Simulation summary

| formula | symmetry | system | observed | method | remark | result |
|---|---|---|---|---|---|---|
| CaPt3P2F2 | C2/m | - | - | DFT-r2SCAN | - | volume 16.0 Å³/atom |
| CsCuC2 | P42/mmc | under uniaxial strain of -0.75% in the [110] direction | unstrained CsCuC2 (P42/mmc): highest zone-centre phonon 1945 cm⁻¹ (powder, Raman) | DFT-PBEsol | without LO-TO splitting | highest zone-center phonon frequency 1952 cm-1 |
| Li2Ba2USe5 | C2/m | - | - | r2SCAN+rVV10 | - | energy above hull 0.0 meV/atom; cohesive energy 4.62 eV/atom; density 5.63 g/cm³; formation energy with spin-orbit coupling -1.899 eV/atom |
| La4RuIr2 | C2/m | - | - | DFT-r2SCAN | - | resistivity times mean free path along worst axis 33.7 ×10⁻¹⁶ Ω m² |
| BaSrFe4O8 | P-31m | - | - | r2SCAN+U | - | rms displacement at 298 K (Ba, c) 0.097 Å; rms displacement at 298 K (Ba, perpendicular to c) 0.129 Å; rms displacement at 298 K (Sr, c) 0.074 Å; rms displacement at 298 K (Sr, perpendicular to c) 0.094 Å; rms displacement at 298 K (Fe, c) 0.085 Å; rms displacement at 298 K (Fe, perpendicular to c) 0.080 Å |
| Pt3AuB | C2/m | - | - | DFT-r2SCAN | - | permittivity at 633 nm (ε1) -9.0; permittivity at 633 nm (ε2) 17 |
| BaTaSbS6 | P312 | - | - | r2SCAN+rVV10 shifted to the HSE06 gap | - | calculated onset above band gap 0.15 eV; onset of direct absorption at 10 per μm 1.90 eV; direct absorption at 589 nm 17 per μm; efficiency of an ideal solar cell 0.5 μm thick by direct absorption 23.4 % |
| CrO(SeO4) | P-1 | - | - | DFT-r2SCAN | - | energy above hull 55 meV/atom; cohesive energy 4.10 eV/atom; density 4.13 g/cm³ |
| BaAu2O4 | I41/a | - | - | DFT-r2SCAN | without LO-TO splitting | highest zone-center phonon frequency 625 cm-1 |
| TaBO4 (100)/ScF3 (110) stack | - | - | - | r2SCAN+rVV10 | - | work of separation 2.05 J/m²; shortest distance across 1.96 Å; interface dipole -1.21 eV |
| HfCo2Zn | P4/mmm | - | - | DFT-r2SCAN | - | sizes of spin moments (with spin-orbit coupling, Co) 1.28 μB |
| TiCuIn | Cmcm | - | - | DFT-r2SCAN | - | field gradient Vzz (Ti) 1.09 ×10²¹ V/m²; field gradient's asymmetry (Ti) 0.57; quadrupole coupling size (Ti) 6.49 MHz; highest NQR line (Ti) 1.34 MHz; field gradient Vzz (Cu) 0.40 ×10²¹ V/m²; field gradient's asymmetry (Cu) 0.12 |